First-principles data

triclinic C4H20B20Te4 (P-1) by r2SCAN+rVV10 -> mean Bader basin volume V_Bader of C 10.8 Å^3, mean Bader basin volume V_Bader of H 10.9 Å^3, mean Bader basin volume V_Bader of B 5.9 Å^3, mean Bader basin volume V_Bader of Te 38.4 Å^3
triclinic In(SeO3)(OH) (P-1) by r2SCAN+rVV10 -> magnetic moment per atom 0.00 μB per atom
rhombohedral Na3Sc2(BO3)3 (R-3c) by DFT-r2SCAN -> average volume per atom 12.5 Å³ per atom; vs observed: volume 12.53 Å³/atom (293 K, diffraction)
cubic BaAgAu4 (F-43m) by DFT-r2SCAN -> principal component of the electric field gradient at the barium site 0.00 ×10²¹ V/m², principal component of the electric field gradient at the silver site 0.00 ×10²¹ V/m²
orthorhombic BaAc2H8 (Immm) by DFT-r2SCAN -> occupation n_1s per H atom 1.2, VBM-referenced center of mass of the occupied H 1s partial DOS -2.07 eV
trigonal CaRuVO6 (P-31c) by DFT-r2SCAN -> slope of Eg versus pressure -0.9 meV/GPa, calculated band gap volume deformation potential 0.09 eV, calculated hydrostatic deformation potential of the lowest direct gap (dE/d ln V) 0.17 eV, logarithmic derivative of the magnetic moment with respect to volume 0.07, incompressibility K 105 GPa
CsIn2NpCl6 (R3) by r2SCAN+U -> volume magnetization μ0M 0.13 T
rhombohedral Cs3Sc8Zr3Se16 (R3m) by DFT-PBEsol -> crystallographic density Dx 5.12 g/cm³, decomposition energy (negative if stable) 43 meV atom⁻¹, density of states at the Fermi level 0.29 per eV per atom